{"compound": "YCd", "space_group": "Pm-3m", "method": "PET-OMAD-S (machine-learned potential)", "remark": "without LO-TO splitting", "highest zone-center phonon frequency [cm-1]": 127}
{"compound": "10H-ZnS", "method": "r2SCAN", "volume [Å³/atom]": 19.6, "observed": "volume = 19.76 Å³/atom (10-layer polytype, diffraction)"}
{"compound": "La2MnGaO6", "space_group": "P2_1/c", "method": "PBE", "largest atomic moment [μB]": 3.12, "magnetisation [T]": 0.00, "lead of parallel spins over the best other order [meV per magnetic atom]": -7}
{"compound": "NaCo2TeO6", "space_group": "Fdd2", "method": "r²SCAN+U", "calculated least direct gap [eV]": 2.75}
{"compound": "Mg7H12F2", "space_group": "C2/m", "method": "HSE06", "formation energy [eV/atom]": -0.67}
{"compound": "MgNi2In3Sn2", "space_group": "Amm2", "system": "spin-unpolarized", "method": "r2SCAN", "bulk modulus [GPa]": 74}
{"compound": "ScBr2F", "space_group": "Immm", "method": "r²SCAN+rVV10", "density [g/cm³]": 3.79, "energy above competing phases [meV/atom]": -3, "cohesive energy [eV/atom]": 4.75}
{"compound": "Ba2Ge", "space_group": "Pnma", "method": "r²SCAN+rVV10", "volume [Å³/atom]": 38.1, "observed": "volume = 38.42 Å³/atom (diffraction)"}
{"compound": "CsRbPb2F6", "space_group": "Pmc2_1", "method": "HSE06", "calculated least direct gap [eV]": 4.83}
{"compound": "UTaO5", "space_group": "P222_1", "method": "r²SCAN+rVV10", "density [g/cm³]": 8.48, "energy above competing phases [meV/atom]": 20, "cohesive energy [eV/atom]": 7.41}
{"compound": "Ti4NbC4N", "space_group": "Imm2", "method": "r2SCAN", "density [g/cm³]": 5.62, "energy above competing phases [meV/atom]": 3, "cohesive energy [eV/atom]": 7.18, "states at Fermi level [per eV per atom]": 0.25}
{"compound": "Ti2WS8", "space_group": "Pm", "system": "temperature: 300", "method": "Boltzmann equation in r²SCAN+rVV10", "mean lattice thermal conductivity at 300 K by the Boltzmann equation in r2SCAN [W/(m K)]": 11.62, "lattice thermal conductivity in its worst direction at 300 K by the Boltzmann equation in r2SCAN [W/(m K)]": 0.64, "mean width of the phonons, as a share of their frequency, in r2SCAN with dispersion forces at 300 K [%]": 2.5, "share of the lattice thermal conductivity that is tunnelling between modes at 300 K by the Boltzmann equation in r2SCAN [%]": 3}
{"compound": "CaH(BH4)", "space_group": "Pmn2_1", "method": "r2SCAN", "volume [Å³/atom]": 8.7}
{"compound": "GdPd2Pt2", "space_group": "Cmmm", "method": "r2SCAN", "density [g/cm³]": 14.86, "cohesive energy [eV/atom]": 5.48, "states at Fermi level [per eV per atom]": 0.63}
{"compound": "cubic KMnCl3", "method": "r²SCAN+rVV10", "volume [Å³/atom]": 24.5}
{"compound": "U2Si", "space_group": "I4/mcm", "method": "r2SCAN", "calculated band gap [eV]": 0.00}
{"compound": "zinc-blende ZnTe", "system": "biaxially strained by +1.6% in the (001) plane", "method": "revPBE", "remark": "without LO-TO splitting", "highest zone-center phonon frequency [cm-1]": 157, "observed": "unstrained ZnTe (zinc blende, F-43m): highest zone-centre phonon = 177 cm⁻¹ (single crystal, 300 K, off-resonance Raman)"}
{"compound": "ordered Cd0.25Zn0.75O", "space_group": "P-43m", "method": "PBE+D3(BJ)", "mean electron effective mass [m_e]": 0.09}
{"compound": "Zr2Ta5C7", "space_group": "C2/m", "system": "B-on-C substitution (site 3 of 4), 1 out of 21", "method": "r2SCAN", "substitution energy [eV]": 0.03}
{"compound": "MoO3", "space_group": "P2_1", "method": "HSE06+D3", "calculated least direct gap [eV]": 3.33, "density [g/cm³]": 4.38, "observed": "MoO3 (molybdite, orthorhombic, Pnma): density = 4.692 g/cm³ (294 K); MoO3 (orthorhombic alpha-MoO3, Pnma): smallest direct gap = 3.2 eV (nanostructure, diffuse reflectance spectroscopy)"}
{"compound": "CaLu2Se4", "space_group": "Fd-3m", "method": "r²SCAN+rVV10", "net magnetic moment [μB/atom]": 0.00}
{"compound": "ordered AlSe0.5S0.5", "space_group": "R3m", "system": "two-dimensional structure, 3-layer slab", "method": "PBE+D3(BJ)", "cleavage energy [J/m2]": 0.29}
{"compound": "MgCN2", "space_group": "R-3m", "method": "r2SCAN", "calculated band gap [eV]": 4.25}
{"compound": "Sr2Sb", "space_group": "I4/mmm", "method": "r²SCAN+rVV10", "density [g/cm³]": 4.42, "energy above competing phases [meV/atom]": 31, "cohesive energy [eV/atom]": 3.27, "states at Fermi level [per eV per atom]": 0.27}